compound; symmetry; case; theory; remark; result; expt.
Ca2Pt4Zn3In; P-4m2; -; r²SCAN; -; "unscreened intraband plasma energy 4.59 eV; lowest bare plasma energy over all polarisations 4.27 eV; lowest plasmon frequency 9.89 eV; plasmonic quality factor −ε_1/ε_2 at 633 nm 0.65; solar absorptance at zero transmittance 34 %; visible transmittance T_vis at a film thickness of 10 nm 29 %"; -
Dy6O12Te; P21/c, no. 14; -; r²SCAN; 4f moments left out; net magnetic moment μ 0.00 μB/atom; -
KSe3Ta; P63mc, no. 186; -; r2SCAN+rVV10; -; atomic volume 27.6 Å^3/atom; -
Li3Se4Ta; I-42m, no. 121; -; LDA; -; K_0 29 GPa; -
CsO8Os2Rb3; P-3m1, no. 164; -; r²SCAN; -; "avg. Bader vol. (Cs) 34.7 Å³; avg. Bader vol. (Rb) 28.5 Å³; avg. Bader vol. (Os) 14.7 Å³; avg. Bader vol. (O) 19.5 Å³"; -
Hf4ON; I41md; -; r²SCAN; -; formation energy -1.58 eV per atom; -
A-type Eu2O3; P-3m1; -; r²SCAN; without LO-TO splitting; highest optical phonon frequency at Γ 431 cm⁻¹; Eu2O3 (Ia-3): highest zone-centre phonon 559 cm⁻¹ (powder, Raman)
AuCa7O16; P1, no. 1; -; PBEsol; -; net magnetic moment μ 0.00 μB/atom; -
C16H32In2N4; P-1, no. 2; -; HSE06; -; "computed E_g^dir 5.14 eV; computed band gap with SOC 5.14 eV"; -
Ca4LaO(BO3)3; Cm; N on O's site, site 4b at 0.32 0.27 0.95; r2SCAN with HSE06 band edges; -; "ε(0/+) − E_v 0.72 eV; donor ionization energy (0/+) 5.34 eV; acceptor ionization energy (-/0) 2.52 eV; E_c − ε(-/0) 3.54 eV"; -
tetragonal rutile tin dioxide; -; Ta_{Sn}-H_{i} associate; r²SCAN; -; pairing energy (Ta_{Sn}^{+} + H_{i}^{+} ⇌ (Ta_{Sn}–H_{i})^{2+}, isolated defects minus complex) -0.32 eV; -
In (101) deposited on tetragonal GeO2 (100), coincidence cell 2; -; -; r2SCAN+rVV10; -; "minimum interfacial distance 2.48 angstrom; interface dipole potential step ΔV -1.53 eV"; -
GaNi2Zr2; P4/mbm, no. 127; -; r²SCAN; -; "ε_2^inter(3 eV) 19; ε_2^inter(5 eV) 10"; -
CeK2O6Pu; Fm-3m, no. 225; -; r²SCAN; -; "hull distance 54 meV atom⁻¹; E_coh 5.39 eV per atom; crystallographic density D_x 5.85 g cm⁻³; formation enthalpy with spin-orbit coupling -2.846 eV per atom"; -
Cs2H4Pd(201) slab; P42/mnm, no. 136; H-terminated, with half a plane of Cs, H and Pd beneath, from the bulk band edges; r2SCAN+rVV10; -; surface ionization energy 4.40 eV; -
HgZn2CdSSe3; Cm; -; PBEsol; -; "m_h* (harmonic average over directions) 0.110 m_0; G_VRH 21.36 GPa; Young's modulus E in the Hill approximation 57.30 GPa; frequency of the highest optical mode at Γ in the computed cell 270.3 cm⁻¹; mixing energy relative to HgZn3SSe3 and HgCd3SSe3 in the Cm structure 6.527 meV atom⁻¹; Poisson's ratio (Hill) 0.341"; -
tetradymite-type Hf2PTe2; -; -; r2SCAN+rVV10; -; "real part of the dielectric function at 633 nm 11; imaginary permittivity ε″ at 633 nm 7.0"; -
AuBaIn; P-6m2, no. 187; -; r²SCAN; -; "C_abs/V of a small sphere in water (400–700 nm) 39 μm²/μm³; C_abs/V of a small sphere in water (700–1350 nm) 8.3 μm²/μm³"; -
MgSc2Te4; Fd-3m; at 600 K; r2SCAN+rVV10; -; "Λ_median of heat-carrying phonons 48 nm; median v_g (heat carriers) 1.7 km s⁻¹; thermal-conductivity-weighted median phonon lifetime 18 ps"; -
Ba12PtAu5; C2/m; -; r2SCAN+rVV10; -; "μ_0M_s 0.015 T; electron spin polarisation at ε_F 15 %"; -
CdS4Sn3; P4/mmm, no. 123; -; r2SCAN+SOC; -; formation energy -0.47 eV per atom; -
W3Al2Si4; C2; -; r²SCAN; -; "C_abs/V of a small sphere in water (400–700 nm) 6.3 μm²/μm³; C_abs/V of a small sphere in water (700–1350 nm) 3.0 μm²/μm³"; -
B2BaIrRh; I-4m2, no. 119; neutral Ba_{i}, 25-atom cell, from the pure elements; r2SCAN-L; doubtful: it includes the strain energy of another functional's geometry; formation enthalpy 4.19 eV; -
Al2MgY2; Cmmm, no. 65; -; r²SCAN; -; worst-axis resistivity scaling figure of merit ρ_0 × λ 19.4 ×10⁻¹⁶ Ω m²; -